compound, space group, method, volume [Å³ per atom], experiment
ZrTiSi, "P-62m, hexagonal", DFT (LDA), 16.7, -
ZrRh2Pd, "P4/mmm, tetragonal", PET-OMAD-S (machine-learned potential), 15.1, -
H2TeO4, P21/c, r2SCAN+rVV10, 9.4, -
Sc2TiO5, "Pnma, orthorhombic", DFT (r2SCAN), 9.6, -
Ga2AlBP4, "I-42m, tetragonal", PET-MAD-S 1.6 (machine-learned potential), 17.8, -
lutetium disilicate, "C2/m, monoclinic", SevenNet-l3i5 (machine-learned potential), 12.7, "volume = 12.51 Å³/atom (293 K, diffraction)"
1T-chromium ditelluride, -, SCAN+rVV10, 25.8, -
AlSb2Te, "P4/mmm, tetragonal", r2SCAN+rVV10, 27.1, -